DFT (r2SCAN) predicts that trigonal BaPuTiO6 [P-31c] has a magnetic moment on the plutonium atom of 2.04 μ_B and a magnetic moment on the oxygen atom of -0.07 μ_B. r2SCAN+rVV10 predicts that rhombohedral Tl4La3CeSe8 [R-3m] has a magnetic moment on the cerium atom of 1.02 μ_B. DFT (r2SCAN) predicts that monoclinic BaSr2TcO6 [Pc] has a magnetic moment on the technetium atom of 0.53 μ_B. DFT (r2SCAN) gives orthorhombic YFeCo [Imma] a magnetic moment on the yttrium atom of -0.40 μ_B, a magnetic moment on the iron atom of 2.71 μ_B and a magnetic moment on the cobalt atom of 1.60 μ_B. DFT (r2SCAN) gives LuTiSi [P4/nmm] a magnetic moment on the lutetium atom of -0.11 μ_B and a magnetic moment on the titanium atom of 0.65 μ_B. r2SCAN+rVV10 predicts that cubic Mn2PdTe4 [Fd-3m] has a magnetic moment on the manganese atom of 3.78 μ_B, a magnetic moment on the palladium atom of -0.29 μ_B and a magnetic moment on the tellurium atom of -0.15 μ_B. r2SCAN+rVV10 predicts that NpI2Br [C2/m] has a magnetic moment on the neptunium atom of 3.76 μ_B. DFT (r2SCAN) gives hexagonal Y5Sn3C [P63/mcm] a magnetic moment on the carbon atom of 0.04 μ_B. DFT (r2SCAN) predicts that hexagonal MnGe [P6/mmm] has a magnetic moment on the manganese atom of 2.43 μ_B. In experiments on MnGe (P213), the ordered moment is 1.81 μB (for Mn, in a model of a helix of constant moment, at 1.8 K, by neutron diffraction, on a powder). DFT (r2SCAN) predicts that MnFeCoSb [F-43m] has a magnetic moment on the manganese atom of 3.30 μ_B, a magnetic moment on the iron atom of 0.90 μ_B and a magnetic moment on the cobalt atom of 1.06 μ_B. DFT (r2SCAN) predicts that trigonal AcPtGeO6 [P312] has a magnetic moment on the platinum atom of 0.31 μ_B. r2SCAN+U+rVV10 gives trigonal Ti3SIBr6 [P3m1] a magnetic moment on the titanium atom of 0.85 μ_B and a magnetic moment on the sulfur atom of -0.03 μ_B. DFT (r2SCAN) gives CrFe3Ir4 [I4/mmm] a magnetic moment on the chromium atom of -2.52 μ_B. r2SCAN+U+rVV10 predicts that triclinic CsPbMnCl6 [P1] has a magnetic moment on the manganese atom of 3.72 μ_B. DFT (r2SCAN) predicts that trigonal Sr6NiPt [P-31c] has a magnetic moment on the nickel atom of 0.10 μ_B. DFT (r2SCAN) predicts that La4YAg [P4/mmm] has a magnetic moment on the yttrium atom of -0.65 μ_B and a magnetic moment on the silver atom of -0.03 μ_B. DFT (r2SCAN) predicts that hexagonal ScCo2 [P63/mmc] has a magnetic moment on the scandium atom of -0.39 μ_B. DFT (r2SCAN) predicts that cubic HfNbV4 [F-43m] has a magnetic moment on the hafnium atom of 0.10 μ_B and a magnetic moment on the vanadium atom of 0.26 μ_B. r2SCAN+U gives trigonal NaSrPuCl6 [P-31c] a magnetic moment on the plutonium atom of 4.72 μ_B. DFT (r2SCAN) gives monoclinic CaMgPuN3 [P21/m] a magnetic moment on the plutonium atom of 3.02 μ_B. DFT (r2SCAN) gives orthorhombic Fe2Ir [Cmcm] a magnetic moment on the iridium atom of 0.94 μ_B. r2SCAN+U predicts that Na3CeI4Br2 [C2] has a magnetic moment on the cerium atom of 1.02 μ_B. DFT (r2SCAN) gives tetragonal ScFe12 [I4/mmm] a magnetic moment on the scandium atom of -0.61 μ_B. r2SCAN+U gives tetragonal KCeTiO4 [P4/nmm] a magnetic moment on the cerium atom of 0.93 μ_B. DFT (r2SCAN) gives cubic NbWCr2 [Fm-3m] a magnetic moment on the niobium atom of -0.21 μ_B, a magnetic moment on the tungsten atom of -0.27 μ_B and a magnetic moment on the chromium atom of 0.61 μ_B. DFT (r2SCAN) predicts that BaPu(BO3)2 [R-3] has a magnetic moment on the plutonium atom of 3.61 μ_B. DFT (r2SCAN) gives trigonal NaLiIrF6 [P-31c] a magnetic moment on the iridium atom of 0.52 μ_B and a magnetic moment on the fluorine atom of 0.04 μ_B. r2SCAN+U+rVV10 gives triclinic CuTa2F12 [P-1] a magnetic moment on the copper atom of 0.83 μ_B. DFT (r2SCAN) gives orthorhombic MnPd5Au6 [Cmmm] a magnetic moment on the manganese atom of 4.33 μ_B. r2SCAN+rVV10 gives orthorhombic Cs2HgNpCl6 [Pmmn] a magnetic moment on the neptunium atom of 2.86 μ_B. DFT (r2SCAN) gives tetragonal Sr5Zn2In [I4/mcm] a magnetic moment on the indium atom of -0.10 μ_B. r2SCAN+rVV10 gives Tl2PbPaBr8 [P2/m] a magnetic moment on the protactinium atom of 0.96 μ_B.